ordered GeI$_{0.5}$Br$_{1.5}$ (C2/m) / r2SCAN+rVV10 / volume: 32 Å³/atom
V6O13 (C2/m) / rVV10 / volume: 12 Å³/atom; vs expt.: volume = 11.49 Å³/atom (diffraction)
RbRhF$_{6}$ (R-3) / r2SCAN meta-GGA / volume: 16 Å³/atom
Rb$_{2}$CoF$_{6}$ (Fm-3m), under uniaxial strain of -3.6% in the [001] direction / GGA-PBEsol (remark: doubtful) / volume: 16 Å³/atom; vs expt.: unstrained Rb2CoF6 (Fm-3m): volume = 16.82 Å³/atom (diffraction)
KNaCmTaO$_{5}$ (P4/nmm) / r2SCAN meta-GGA / volume: 15 Å³/atom
FrTh2As3 (P63/mmc) / r2SCAN+rVV10 / volume: 33 Å³/atom
Rh$_{2}$Ir (P6$_{3}$/mmc) / r2SCAN meta-GGA / volume: 14 Å³/atom
ZrVS$_{4}$ (P-3m1) / rVV10 / volume: 21 Å³/atom
KSr4(BO3)3 (Ama2) / r2SCAN meta-GGA / volume: 13 Å³/atom; vs expt.: volume = 13.40 Å³/atom (295 K, diffraction)
Ba$_{2}$AgSb (Fm-3m) / DFT-LDA / volume: 33 Å³/atom
Hf5Te (C2/m) / GGA-PBEsol / volume: 21 Å³/atom
InGa2BAs2P2 (Cm) / MS1 / volume: 21 Å³/atom